DFT results

Calculations on Ba₃Al₂As₄ (Pnma) with a learned potential, harmonic, on a structure that the potential relaxed and DFT didn't yield an upper edge divided by lower edge of the lowest-frequency gap in the phonon spectrum computed with a machine-learning force field (1 without a gap) of 1.23, a zero-point vibrational energy (ZPVE) from a machine-learning interatomic potential of 28.3 meV/atom and a MLIP vibrational entropy S_vib at 298 K of 342.0 J/(mol K). With PET-OMAD-S (machine-learned potential), we obtain for rock-salt yttrium monoselenide (YSe) (Fm3̄m) a mean linear thermal expansivity at 300 K of 9.110 ppm/°C, a mode-averaged Grüneisen parameter at T = 300 K of 1.222, a Cp (300 K) of 48.22 J/(mol K) and a S(298.15 K) of 73.92 J/(mol K). With PBEsol, we obtain for NaCl-type scandium monoselenide (ScSe) a mean linear thermal expansivity at 300 K of 14.59 ppm/°C, a mode-averaged Grüneisen parameter at T = 300 K of 1.987, a Cp (300 K) of 49.20 J/(mol K) and a S(298.15 K) of 69.12 J/(mol K). With PBEsol, we obtain for lutetium mononitride (LuN) (Fm3̄m) a mean linear thermal expansivity at 300 K of 8.078 ppm/°C, a mode-averaged Grüneisen parameter at T = 300 K of 1.711, a Cp (300 K) of 41.72 J/(mol K) and a S(298.15 K) of 46.62 J/(mol K). Calculations on LiPt (P6̄m2) with PBEsol yield a S(298.15 K) of 56.92 J/(mol K). With PBEsol, harmonic, we obtain for sodium hydroxide (NaOH) (R3m) a ratio of upper to lower edge frequency of the lowest phonon band gap (PBEsol, 1 if no gap) of 1.37, a zero-point vibrational energy calculated with PBEsol of 124.9 meV/atom, a vibrational contribution to the entropy at T = 298 K from DFT-PBEsol of 64.8 J/(mol K) and a constant-volume heat capacity at 298 K (PBEsol, harmonic approximation) of 54.3 J/(mol K). As measured, NaOH (Cmcm) has a standard entropy of 64.46 J/(mol K) (298.15 K) and a heat capacity of 59.54 J/(mol K) (298 K). Calculations on TlAgSb2Te4 (R-3m) (temperature: 600) with PET-OMAD, anharmonic (SCPH), on a structure that the potential relaxed and DFT didn't yield a MLP-based SCPH phonon entropy S_ph at 600 K of 548.0 J/(mol K), a lowest temperature of dynamical stability from SCPH with an MLIP of 0.0 K and a degree of anharmonicity σ at 600 K from SCPH with a machine-learning interatomic potential, neglecting zero-point vibrations of 0.49. Calculations on YAg₂Sn (Fm3̄m) with PBEsol yield a lowest optical phonon frequency at Γ (imaginary shown as negative) of 94.43 cm-1, a mean linear thermal expansivity at 300 K of 17.78 ppm/°C, a mode-averaged Grüneisen parameter at T = 300 K of 2.324, a Cp (300 K) of 102.08 J/(mol K) and a S(298.15 K) of 186.72 J/(mol K). With r²SCAN, harmonic, at constant volume, we obtain for chalcopyrite magnesium silicon nitride (MgSiN2) a constant-volume heat capacity at 298 K (r2SCAN, harmonic approximation) of 60.0 J/(mol K). Experiment gives MgSiN2 (Pna21) a heat capacity of 61.72 J/(mol K) (polycrystal, 300 K, adiabatic calorimetry). Calculations on SrPt₃As (P4mm) with PET-OMAD, harmonic, on a structure that the potential relaxed and DFT didn't yield an upper edge divided by lower edge of the lowest-frequency gap in the phonon spectrum computed with a machine-learning force field (1 without a gap) of 1.12, a zero-point vibrational energy (ZPVE) from a machine-learning interatomic potential of 23.2 meV/atom and a MLIP vibrational entropy S_vib at 298 K of 206.5 J/(mol K). Calculations on AlBAs2 (P-4m2) with PET-OMAD-S (machine-learned potential) yield a mean linear thermal expansivity at 300 K of 4.169 ppm/°C, a mode-averaged Grüneisen parameter at T = 300 K of 0.599, a Cp (300 K) of 82.28 J/(mol K) and a S(298.15 K) of 92.28 J/(mol K). With self-consistent phonons (a learned potential corrected by r²SCAN, on DFT's structure as the potential relaxed it when warm), we obtain for LiMg₆Zn₂ScO₁₀ (C2/m) (temperature: 300) a vibrational entropy at 300 K from SCPH with an r2SCAN-corrected machine-learning potential of 314 J/(mol K), a dynamical stabilization temperature (SCPH, r2SCAN-corrected potential) of 0.0 K and an anharmonicity score at 300 K for classical nuclei from SCPH with an r²SCAN-corrected ML potential of 0.20. With r²SCAN, harmonic, at constant volume, we obtain for Cu2ZnSiO4 (C222) (element: Cu) a constant-volume heat capacity at 298 K (r2SCAN, harmonic approximation) of 144.8 J/(mol K). With PET-OMAD-S (machine-learned potential), we obtain for Mo₂Al₃ (I4/mmm) a lowest optical phonon frequency at Γ (imaginary shown as negative) of 135.1 cm-1, a mean linear thermal expansivity at 300 K of 8.717 ppm/°C, a mode-averaged Grüneisen parameter at T = 300 K of 1.546, a Cp (300 K) of 112.40 J/(mol K) and a S(298.15 K) of 125.10 J/(mol K). With PBEsol, quasi-harmonic to first order, at constant pressure, we obtain for Zn2Al (Cmmm) a molar heat capacity C_p at 300 K using the PBEsol functional of 75.6 J/(mol K). With a learned potential, harmonic, on a structure that the potential relaxed and DFT didn't, we obtain for copper disulfide (CuS2) (Pnnm) (element: Cu) an upper edge divided by lower edge of the lowest-frequency gap in the phonon spectrum computed with a machine-learning force field (1 without a gap) of 1.76, a zero-point vibrational energy (ZPVE) from a machine-learning interatomic potential of 39.2 meV/atom, a MLIP vibrational entropy S_vib at 298 K of 90.0 J/(mol K), a centroid of the Cu partial VDOS from a machine-learned force field (MLFF) of 123 cm-1 and a MLIP-predicted per-axis RMS thermal displacement of Cu atoms at 298 K of 0.108 angstrom.